{"formula": "orthorhombic BaB2S3O13", "sg": "Pnma", "xc": "r2SCAN meta-GGA", "heat capacity at constant volume (50 K) [J/(mol K)]": 55, "heat capacity at constant volume (100 K) [J/(mol K)]": 114, "heat capacity at constant volume (200 K) [J/(mol K)]": 205, "heat capacity at constant volume (298 K) [J/(mol K)]": 274, "heat capacity at constant volume (600 K) [J/(mol K)]": 390, "heat capacity at constant volume (1000 K) [J/(mol K)]": 439}
{"formula": "sanmartinite (zinc tungstate) (ZnWO4)", "xc": "r2SCAN meta-GGA", "heat capacity at constant volume (50 K) [J/(mol K)]": 18.0, "heat capacity at constant volume (100 K) [J/(mol K)]": 48.0, "heat capacity at constant volume (200 K) [J/(mol K)]": 88.8, "heat capacity at constant volume (298 K) [J/(mol K)]": 111.6, "heat capacity at constant volume (600 K) [J/(mol K)]": 136.8, "heat capacity at constant volume (1000 K) [J/(mol K)]": 144.6, "expt.": "heat capacity = 109.9 J/(mol K) (301 K, adiabatic calorimetry)"}
{"formula": "monoclinic Li3Ni2SbO6", "sg": "C2/m", "xc": "r2SCAN+U", "heat capacity at constant volume (50 K) [J/(mol K)]": 19, "heat capacity at constant volume (100 K) [J/(mol K)]": 77, "heat capacity at constant volume (200 K) [J/(mol K)]": 179, "heat capacity at constant volume (298 K) [J/(mol K)]": 230, "heat capacity at constant volume (600 K) [J/(mol K)]": 280, "heat capacity at constant volume (1000 K) [J/(mol K)]": 292}
{"formula": "orthorhombic Cs2CdTe2", "sg": "Ibam", "xc": "r2SCAN+rVV10", "heat capacity at constant volume (50 K) [J/(mol K)]": 87.5, "heat capacity at constant volume (100 K) [J/(mol K)]": 112.0, "heat capacity at constant volume (200 K) [J/(mol K)]": 121.5, "heat capacity at constant volume (298 K) [J/(mol K)]": 123.0, "heat capacity at constant volume (600 K) [J/(mol K)]": 124.5, "heat capacity at constant volume (1000 K) [J/(mol K)]": 124.5}
{"formula": "murdochite-type Ni6MnO8", "xc": "r2SCAN+U", "heat capacity at constant volume (50 K) [J/(mol K)]": 22, "heat capacity at constant volume (100 K) [J/(mol K)]": 99, "heat capacity at constant volume (200 K) [J/(mol K)]": 226, "heat capacity at constant volume (298 K) [J/(mol K)]": 290, "heat capacity at constant volume (600 K) [J/(mol K)]": 350, "heat capacity at constant volume (1000 K) [J/(mol K)]": 364}
{"formula": "tetragonal Mn2Au", "sg": "I4/mmm", "xc": "r2SCAN meta-GGA", "heat capacity at constant volume (50 K) [J/(mol K)]": 24.3, "heat capacity at constant volume (100 K) [J/(mol K)]": 50.7, "heat capacity at constant volume (200 K) [J/(mol K)]": 67.2, "heat capacity at constant volume (298 K) [J/(mol K)]": 71.1, "heat capacity at constant volume (600 K) [J/(mol K)]": 73.8, "heat capacity at constant volume (1000 K) [J/(mol K)]": 74.4}
{"formula": "tetragonal ordered ZnTe0.25Se0.5S0.25", "sg": "I-42m", "xc": "r2SCAN meta-GGA", "heat capacity at constant volume (50 K) [J/(mol K)]": 16.2, "heat capacity at constant volume (100 K) [J/(mol K)]": 32.4, "heat capacity at constant volume (200 K) [J/(mol K)]": 44.0, "heat capacity at constant volume (298 K) [J/(mol K)]": 47.0, "heat capacity at constant volume (600 K) [J/(mol K)]": 49.2, "heat capacity at constant volume (1000 K) [J/(mol K)]": 49.6}
{"formula": "tetragonal LaZn2PN4", "sg": "I-42m", "xc": "r2SCAN meta-GGA", "heat capacity at constant volume (50 K) [J/(mol K)]": 23.2, "heat capacity at constant volume (100 K) [J/(mol K)]": 62.4, "heat capacity at constant volume (200 K) [J/(mol K)]": 113.6, "heat capacity at constant volume (298 K) [J/(mol K)]": 144.0, "heat capacity at constant volume (600 K) [J/(mol K)]": 180.0, "heat capacity at constant volume (1000 K) [J/(mol K)]": 192.0}
{"formula": "MnNb2O6", "sg": "Pbcn", "xc": "r2SCAN+U", "heat capacity at constant volume (50 K) [J/(mol K)]": 19.8, "heat capacity at constant volume (100 K) [J/(mol K)]": 67.5, "heat capacity at constant volume (200 K) [J/(mol K)]": 135.0, "heat capacity at constant volume (298 K) [J/(mol K)]": 170.1, "heat capacity at constant volume (600 K) [J/(mol K)]": 207.0, "heat capacity at constant volume (1000 K) [J/(mol K)]": 217.8}
{"formula": "BaMgPF", "sg": "P4/nmm", "xc": "r2SCAN meta-GGA", "heat capacity at constant volume (50 K) [J/(mol K)]": 22.0, "heat capacity at constant volume (100 K) [J/(mol K)]": 53.2, "heat capacity at constant volume (200 K) [J/(mol K)]": 82.4, "heat capacity at constant volume (298 K) [J/(mol K)]": 91.2, "heat capacity at constant volume (600 K) [J/(mol K)]": 97.6, "heat capacity at constant volume (1000 K) [J/(mol K)]": 98.8}
{"formula": "CuC2N3", "sg": "Cmcm", "xc": "r2SCAN+rVV10", "heat capacity at constant volume (50 K) [J/(mol K)]": 28.2, "heat capacity at constant volume (100 K) [J/(mol K)]": 51.6, "heat capacity at constant volume (200 K) [J/(mol K)]": 81.6, "heat capacity at constant volume (298 K) [J/(mol K)]": 98.4, "heat capacity at constant volume (600 K) [J/(mol K)]": 120.6, "heat capacity at constant volume (1000 K) [J/(mol K)]": 133.8}
{"formula": "monoclinic lithium dysprosium tetraphosphate (LiDyP4O12)", "sg": "C2/c", "xc": "r2SCAN meta-GGA", "heat capacity at constant volume (50 K) [J/(mol K)]": 41, "heat capacity at constant volume (100 K) [J/(mol K)]": 108, "heat capacity at constant volume (200 K) [J/(mol K)]": 212, "heat capacity at constant volume (298 K) [J/(mol K)]": 279, "heat capacity at constant volume (600 K) [J/(mol K)]": 380, "heat capacity at constant volume (1000 K) [J/(mol K)]": 419}
{"formula": "kermesite (Sb2OS2)", "sg": "P-1", "xc": "r2SCAN+rVV10", "heat capacity at constant volume (50 K) [J/(mol K)]": 35.0, "heat capacity at constant volume (100 K) [J/(mol K)]": 67.5, "heat capacity at constant volume (200 K) [J/(mol K)]": 98.5, "heat capacity at constant volume (298 K) [J/(mol K)]": 110.5, "heat capacity at constant volume (600 K) [J/(mol K)]": 120.5, "heat capacity at constant volume (1000 K) [J/(mol K)]": 123.0}
{"formula": "YbCoGa5", "sg": "P4/mmm", "xc": "r2SCAN meta-GGA", "heat capacity at constant volume (50 K) [J/(mol K)]": 56.0, "heat capacity at constant volume (100 K) [J/(mol K)]": 119.0, "heat capacity at constant volume (200 K) [J/(mol K)]": 156.8, "heat capacity at constant volume (298 K) [J/(mol K)]": 165.9, "heat capacity at constant volume (600 K) [J/(mol K)]": 172.2, "heat capacity at constant volume (1000 K) [J/(mol K)]": 173.6}
{"formula": "monoclinic potassium tetrafluorocobaltate(II) (K2CoF4)", "sg": "C2/m", "xc": "r2SCAN+U", "heat capacity at constant volume (50 K) [J/(mol K)]": 41.3, "heat capacity at constant volume (100 K) [J/(mol K)]": 96.6, "heat capacity at constant volume (200 K) [J/(mol K)]": 142.8, "heat capacity at constant volume (298 K) [J/(mol K)]": 158.2, "heat capacity at constant volume (600 K) [J/(mol K)]": 170.1, "heat capacity at constant volume (1000 K) [J/(mol K)]": 172.9}
{"formula": "Sn2TeSe3", "sg": "Pm", "xc": "r2SCAN+rVV10", "heat capacity at constant volume (50 K) [J/(mol K)]": 62.4, "heat capacity at constant volume (100 K) [J/(mol K)]": 112.8, "heat capacity at constant volume (200 K) [J/(mol K)]": 138.6, "heat capacity at constant volume (298 K) [J/(mol K)]": 144.6, "heat capacity at constant volume (600 K) [J/(mol K)]": 148.2, "heat capacity at constant volume (1000 K) [J/(mol K)]": 149.4}
{"formula": "monoclinic lithium beryllium silicate (Li2BeSiO4)", "sg": "Pc", "xc": "r2SCAN meta-GGA", "heat capacity at constant volume (50 K) [J/(mol K)]": 4.8, "heat capacity at constant volume (100 K) [J/(mol K)]": 26.4, "heat capacity at constant volume (200 K) [J/(mol K)]": 81.6, "heat capacity at constant volume (298 K) [J/(mol K)]": 121.6, "heat capacity at constant volume (600 K) [J/(mol K)]": 172.0, "heat capacity at constant volume (1000 K) [J/(mol K)]": 188.8}
{"formula": "K2CdCr2O8·2H2O", "sg": "P-1", "xc": "r2SCAN meta-GGA", "heat capacity at constant volume (50 K) [J/(mol K)]": 80, "heat capacity at constant volume (100 K) [J/(mol K)]": 163, "heat capacity at constant volume (200 K) [J/(mol K)]": 256, "heat capacity at constant volume (298 K) [J/(mol K)]": 310, "heat capacity at constant volume (600 K) [J/(mol K)]": 388, "heat capacity at constant volume (1000 K) [J/(mol K)]": 424}
{"formula": "orthorhombic Na2Mg2RuH8", "sg": "Pbam", "xc": "r2SCAN meta-GGA", "heat capacity at constant volume (50 K) [J/(mol K)]": 30, "heat capacity at constant volume (100 K) [J/(mol K)]": 78, "heat capacity at constant volume (200 K) [J/(mol K)]": 135, "heat capacity at constant volume (298 K) [J/(mol K)]": 176, "heat capacity at constant volume (600 K) [J/(mol K)]": 247, "heat capacity at constant volume (1000 K) [J/(mol K)]": 287}
{"formula": "tetragonal silver selenate (Ag2SeO4)", "sg": "I-42m", "xc": "r2SCAN meta-GGA", "heat capacity at constant volume (50 K) [J/(mol K)]": 56.7, "heat capacity at constant volume (100 K) [J/(mol K)]": 87.5, "heat capacity at constant volume (200 K) [J/(mol K)]": 120.4, "heat capacity at constant volume (298 K) [J/(mol K)]": 139.3, "heat capacity at constant volume (600 K) [J/(mol K)]": 162.4, "heat capacity at constant volume (1000 K) [J/(mol K)]": 170.1}
{"formula": "tetragonal CaRu2As2", "sg": "I4/mmm", "xc": "r2SCAN meta-GGA", "heat capacity at constant volume (50 K) [J/(mol K)]": 29.0, "heat capacity at constant volume (100 K) [J/(mol K)]": 73.0, "heat capacity at constant volume (200 K) [J/(mol K)]": 107.0, "heat capacity at constant volume (298 K) [J/(mol K)]": 116.0, "heat capacity at constant volume (600 K) [J/(mol K)]": 122.5, "heat capacity at constant volume (1000 K) [J/(mol K)]": 124.0}
{"formula": "tetragonal manganese(II) hexafluoroarsenate (Mn(AsF6)2)", "sg": "I-42d", "xc": "r2SCAN+U", "heat capacity at constant volume (50 K) [J/(mol K)]": 72, "heat capacity at constant volume (100 K) [J/(mol K)]": 136, "heat capacity at constant volume (200 K) [J/(mol K)]": 236, "heat capacity at constant volume (298 K) [J/(mol K)]": 290, "heat capacity at constant volume (600 K) [J/(mol K)]": 348, "heat capacity at constant volume (1000 K) [J/(mol K)]": 364}
{"formula": "tetragonal TaMoN", "sg": "P4/nmm", "xc": "r2SCAN meta-GGA", "heat capacity at constant volume (50 K) [J/(mol K)]": 9.9, "heat capacity at constant volume (100 K) [J/(mol K)]": 29.4, "heat capacity at constant volume (200 K) [J/(mol K)]": 50.7, "heat capacity at constant volume (298 K) [J/(mol K)]": 60.9, "heat capacity at constant volume (600 K) [J/(mol K)]": 70.8, "heat capacity at constant volume (1000 K) [J/(mol K)]": 73.2}
{"formula": "orthorhombic BaFe2OS2", "sg": "Pmmn", "xc": "r2SCAN meta-GGA", "heat capacity at constant volume (50 K) [J/(mol K)]": 37.8, "heat capacity at constant volume (100 K) [J/(mol K)]": 79.8, "heat capacity at constant volume (200 K) [J/(mol K)]": 119.4, "heat capacity at constant volume (298 K) [J/(mol K)]": 133.8, "heat capacity at constant volume (600 K) [J/(mol K)]": 145.2, "heat capacity at constant volume (1000 K) [J/(mol K)]": 148.2}